First-principles data

r²SCAN+U run on Ca2TiWO6 [P2_1/c, No. 14] finished: maximum atomic magnetic moment μ_max = 0.85 Bohr magnetons, μ0M = 0.00 T, ferromagnetic stabilization energy relative to the lowest competing magnetic order = -14 meV per magnetic atom
r²SCAN+U run on CuFeO2F [P4/nmm, No. 129] finished: maximum atomic magnetic moment μ_max = 3.79 Bohr magnetons, μ0M = 0.00 T, ferromagnetic stabilization energy relative to the lowest competing magnetic order = -120.1 meV per magnetic atom
r²SCAN run on FeRh4Ga3 [P4/mmm, No. 123] finished: maximum atomic magnetic moment μ_max = 3.40 Bohr magnetons, μ0M = 0.00 T, abs((N_↑ − N_↓)/(N_↑ + N_↓)) at EF = 0.00 %, ferromagnetic stabilization energy relative to the lowest competing magnetic order = -25 meV per magnetic atom
GGA-PBEsol run on V2CoRu3GeAs [Pmm2] finished: maximum atomic magnetic moment μ_max = 1.29 Bohr magnetons, μ0M = 0.45 T, abs((N_↑ − N_↓)/(N_↑ + N_↓)) at EF = 87 %, ferromagnetic stabilization energy relative to the lowest competing magnetic order = 13 meV per magnetic atom
r²SCAN+rVV10 run on Ni2Se3 [R-3, No. 148] finished: maximum atomic magnetic moment μ_max = 0.63 Bohr magnetons, μ0M = 0.04 T, abs((N_↑ − N_↓)/(N_↑ + N_↓)) at EF = 46 %
r²SCAN run on Mn2TaSe6 [C2/m, No. 12] finished: maximum atomic magnetic moment μ_max = 3.63 Bohr magnetons, μ0M = 0.41 T, abs((N_↑ − N_↓)/(N_↑ + N_↓)) at EF = 86 %, ferromagnetic stabilization energy relative to the lowest competing magnetic order = 26 meV per magnetic atom
r²SCAN run on Sr2Ru3O12 [C2/c, No. 15] (remark: the magnetic order is undecided) finished: maximum atomic magnetic moment μ_max = 0.62 Bohr magnetons, μ0M = 0.00 T, ferromagnetic stabilization energy relative to the lowest competing magnetic order = -3.5 meV per magnetic atom
r²SCAN+rVV10 run on MgCoCuZn2As3 [Pmm2, No. 25] (remark: the magnetic order is undecided) finished: maximum atomic magnetic moment μ_max = 0.82 Bohr magnetons, μ0M = 0.06 T, abs((N_↑ − N_↓)/(N_↑ + N_↓)) at EF = 20 %, ferromagnetic stabilization energy relative to the lowest competing magnetic order = 0.0 meV per magnetic atom
r²SCAN run on Hf2MnCo5B2 [P4/mbm, No. 127] (remark: the magnetic order is undecided) finished: maximum atomic magnetic moment μ_max = 3.50 Bohr magnetons, μ0M = 0.56 T, abs((N_↑ − N_↓)/(N_↑ + N_↓)) at EF = 56 %, ferromagnetic stabilization energy relative to the lowest competing magnetic order = 3 meV per magnetic atom
r²SCAN run on Fe8Si [I4/mmm, No. 139] finished: maximum atomic magnetic moment μ_max = 2.74 Bohr magnetons, μ0M = 2.28 T, abs((N_↑ − N_↓)/(N_↑ + N_↓)) at EF = 38 %, ferromagnetic stabilization energy relative to the lowest competing magnetic order = 216 meV per magnetic atom
r²SCAN run on Ruddlesden–Popper Sr4Ru3O10 [Cmce, No. 64] (remark: the magnetic order is undecided) finished: maximum atomic magnetic moment μ_max = 1.19 Bohr magnetons, μ0M = 0.32 T, abs((N_↑ − N_↓)/(N_↑ + N_↓)) at EF = 100 %, ferromagnetic stabilization energy relative to the lowest competing magnetic order = 1 meV per magnetic atom
r²SCAN+rVV10 run on Pa2VS6 [P2_1/c, No. 14] finished: maximum atomic magnetic moment μ_max = 1.86 Bohr magnetons, μ0M = 0.19 T, ferromagnetic stabilization energy relative to the lowest competing magnetic order = 8 meV per magnetic atom
r²SCAN run on MgVB4 [P6/mmm, No. 191] finished: maximum atomic magnetic moment μ_max = 0.81 Bohr magnetons, μ0M = 0.00 T, abs((N_↑ − N_↓)/(N_↑ + N_↓)) at EF = 0.00 %, ferromagnetic stabilization energy relative to the lowest competing magnetic order = -54 meV per magnetic atom
r²SCAN run on Mn3Cu [P4/nmm, No. 129] finished: maximum atomic magnetic moment μ_max = 3.76 Bohr magnetons, μ0M = 0.00 T, abs((N_↑ − N_↓)/(N_↑ + N_↓)) at EF = 0.00 %, ferromagnetic stabilization energy relative to the lowest competing magnetic order = -293 meV per magnetic atom
r²SCAN+U run on FeScO3 [P6_3/mmc, No. 194] finished: maximum atomic magnetic moment μ_max = 3.81 Bohr magnetons, μ0M = 0.00 T, ferromagnetic stabilization energy relative to the lowest competing magnetic order = -216.9 meV per magnetic atom [experiment: FeScO3 (R3c): ordered moment 3.71 μB (for Fe, 5 K, neutron powder diffraction)]
r²SCAN run on CrCoB3 [Cmcm, No. 63] finished: maximum atomic magnetic moment μ_max = 1.68 Bohr magnetons, μ0M = 0.00 T, abs((N_↑ − N_↓)/(N_↑ + N_↓)) at EF = 0.00 %, ferromagnetic stabilization energy relative to the lowest competing magnetic order = -34 meV per magnetic atom
r²SCAN+U run on NaAg2Cu2Fe5Se10 [I-4, No. 82] finished: maximum atomic magnetic moment μ_max = 3.69 Bohr magnetons, μ0M = 0.00 T, ferromagnetic stabilization energy relative to the lowest competing magnetic order = -230 meV per magnetic atom
r²SCAN run on GdScS3 [Pnma] (remark: the magnetic order is undecided) finished: maximum atomic magnetic moment μ_max = 6.97 Bohr magnetons, μ0M = 0.00 T, ferromagnetic stabilization energy relative to the lowest competing magnetic order = 0.0 meV per magnetic atom
r²SCAN run on C14 Nb2Co3Si (remark: the magnetic order is undecided) finished: maximum atomic magnetic moment μ_max = 0.59 Bohr magnetons, μ0M = 0.00 T, abs((N_↑ − N_↓)/(N_↑ + N_↓)) at EF = 0.00 %, ferromagnetic stabilization energy relative to the lowest competing magnetic order = -3 meV per magnetic atom
r²SCAN run on Bi4Al7CrO18 [P2, No. 3] (remark: the magnetic order is undecided) finished: maximum atomic magnetic moment μ_max = 2.38 Bohr magnetons, μ0M = 0.10 T
r²SCAN run on FeCoB2 [Pmc2_1, No. 26] (remark: the magnetic order is undecided) finished: maximum atomic magnetic moment μ_max = 1.76 Bohr magnetons, μ0M = 0.00 T, abs((N_↑ − N_↓)/(N_↑ + N_↓)) at EF = 0.00 %, ferromagnetic stabilization energy relative to the lowest competing magnetic order = -3 meV per magnetic atom
r²SCAN run on Fe2Ru2CuGa7 [C2, No. 5] finished: maximum atomic magnetic moment μ_max = 2.22 Bohr magnetons, μ0M = 0.00 T, abs((N_↑ − N_↓)/(N_↑ + N_↓)) at EF = 0.00 %, ferromagnetic stabilization energy relative to the lowest competing magnetic order = -62 meV per magnetic atom
r²SCAN+U run on LiNi3AlO5 [C2/m, No. 12] finished: maximum atomic magnetic moment μ_max = 1.68 Bohr magnetons, μ0M = 0.00 T, ferromagnetic stabilization energy relative to the lowest competing magnetic order = -65 meV per magnetic atom
r²SCAN run on La5Sn4 [Pnma] (remark: the magnetic order is undecided) finished: maximum atomic magnetic moment μ_max = 0.13 Bohr magnetons, μ0M = 0.03 T, abs((N_↑ − N_↓)/(N_↑ + N_↓)) at EF = 24 %
HSE run on Ni3CoO4 [R-3m, No. 166] finished: maximum atomic magnetic moment μ_max = 2.60 Bohr magnetons, μ0M = 0.16 T, ferromagnetic stabilization energy relative to the lowest competing magnetic order = -95 meV per magnetic atom
HSE run on K13Fe17O32 [I-4] (remark: the magnetic order is undecided) finished: maximum atomic magnetic moment μ_max = 3.87 Bohr magnetons, μ0M = 0.06 T, ferromagnetic stabilization energy relative to the lowest competing magnetic order = -349 meV per magnetic atom
r²SCAN run on FeVO4 [Cc, No. 9] finished: maximum atomic magnetic moment μ_max = 3.69 Bohr magnetons, μ0M = 0.00 T, ferromagnetic stabilization energy relative to the lowest competing magnetic order = -181 meV per magnetic atom [experiment: FeVO4 (P-1): ordered moment 4.51 μB (for Fe, the largest of three sites, along the ellipse's major axis, at 2 K, by neutron diffraction)]
r²SCAN run on Dy3MoO7 [C222_1, No. 20] (remark: 4f moments left out; the magnetic order is undecided) finished: maximum atomic magnetic moment μ_max = 0.50 Bohr magnetons, μ0M = 0.08 T, ferromagnetic stabilization energy relative to the lowest competing magnetic order = 1 meV per magnetic atom
r²SCAN run on TiVH4 [R-3m, No. 166] finished: maximum atomic magnetic moment μ_max = 1.14 Bohr magnetons, μ0M = 0.00 T, abs((N_↑ − N_↓)/(N_↑ + N_↓)) at EF = 0.00 %, ferromagnetic stabilization energy relative to the lowest competing magnetic order = -26 meV per magnetic atom
r²SCAN run on La3Ni [Pnma] (remark: the magnetic order is undecided) finished: maximum atomic magnetic moment μ_max = 0.04 Bohr magnetons, μ0M = 0.04 T, abs((N_↑ − N_↓)/(N_↑ + N_↓)) at EF = 12 %
r²SCAN run on BaNb2Co2As4 [Amm2] (remark: the magnetic order is undecided) finished: maximum atomic magnetic moment μ_max = 1.30 Bohr magnetons, μ0M = 0.00 T, abs((N_↑ − N_↓)/(N_↑ + N_↓)) at EF = 0.00 %, ferromagnetic stabilization energy relative to the lowest competing magnetic order = -1 meV per magnetic atom
r²SCAN run on Gd7Sc8RhO16 [C2/m, No. 12] (remark: the magnetic order is undecided) finished: maximum atomic magnetic moment μ_max = 6.88 Bohr magnetons, μ0M = 0.18 T, abs((N_↑ − N_↓)/(N_↑ + N_↓)) at EF = 32 %, ferromagnetic stabilization energy relative to the lowest competing magnetic order = -6 meV per magnetic atom